DFT results

HSE06 hybrid DFT run on tetragonal B₃N₂P [I-4m2] finished: calculated E_g^dir = 2.644 eV
DFT (PBEsol) run on tetragonal In₂CuAsSe₂ [I-4m2], (100) face, 8.4 Å slab finished: calculated E_g^dir = 0.322 eV
r2SCAN meta-GGA run on gamma-indium(II) selenide, +2% [1-100] uniaxial strain finished: calculated E_g^dir = 0.728 eV [experiment: unstrained InSe (rhombohedral, R3m): smallest direct gap = 1.35 eV]
r2SCAN+D4 run on rhombohedral ordered GaP₀.₈₇₅As₀.₁₂₅ [R3m] finished: calculated E_g^dir = 1.718 eV
HSE06 hybrid DFT run on orthorhombic ordered KCuS₀.₅Se₀.₅ [Amm2] finished: calculated E_g^dir = 2.668 eV
DFT (PBEsol) run on rhombohedral BeK₄P₂ [R-3m] finished: calculated E_g^dir = 1.228 eV
r2SCANh run on rhombohedral HgAlBSnO₆ [R3] finished: calculated E_g^dir = 2.819 eV
r2SCAN meta-GGA run on Pb2Ge5SeTe6 [R3m] finished: calculated E_g^dir = 0.597 eV
HSE06 hybrid DFT run on cubic AlScBr₆ [Fm-3m], in the unit cell of ScGaBr₆ finished: calculated E_g^dir = 2.465 eV
HSE06 hybrid DFT run on GeSi7 [Pmm2] finished: calculated E_g^dir = 1.263 eV
HSE03 run on tetragonal ordered Ge₀.₈₇₅Si₀.₁₂₅ [P-4m2], +1% [100] uniaxial strain finished: calculated E_g^dir = 0.873 eV
HSE06 hybrid DFT run on monoclinic ordered PtGeTe₀.₅Se₀.₅ [P2₁], +2% [010] uniaxial strain, lateral dimensions fixed finished: calculated E_g^dir = 1.006 eV, strain energy = 6.059 meV per atom, tension-positive uniaxial stress = 4.908 GPa
HSE06 hybrid DFT run on monoclinic SnCsH₂Br [Cm] finished: calculated E_g^dir = 2.914 eV, directionally averaged hole effective mass (harmonic mean) = 0.792 mₑ, Voigt–Reuss–Hill shear modulus = 3.57 GPa, Hill-averaged Young's modulus = 9.42 GPa, isotropic Poisson ratio (VRH) = 0.318, longitudinal wave speed c_L in a polycrystal = 1.929 km/s
HSE12 run on orthorhombic MoV₂O₈ [Cmm2], -0.75% [010] uniaxial strain finished: calculated E_g^dir = 3.104 eV
HSE06 hybrid DFT run on trigonal TiFr₂H₆ [P-3m1] finished: calculated E_g^dir = 3.053 eV, Voigt–Reuss–Hill shear modulus = 5.94 GPa, Hill-averaged Young's modulus = 15.06 GPa, elastic tensor component C11 = 27.92 GPa, elastic tensor component C12 = 9.58 GPa, elastic tensor component C13 = 4.91 GPa
r2SCAN meta-GGA run on orthorhombic zirconium(IV) oxide [Pca2₁], +1% biaxial (010) strain at constant perpendicular cell length finished: calculated E_g^dir = 4.487 eV [experiment: unstrained ZrO2 (monoclinic, P21/c): smallest direct gap = 5.3 eV (electron energy loss spectroscopy)]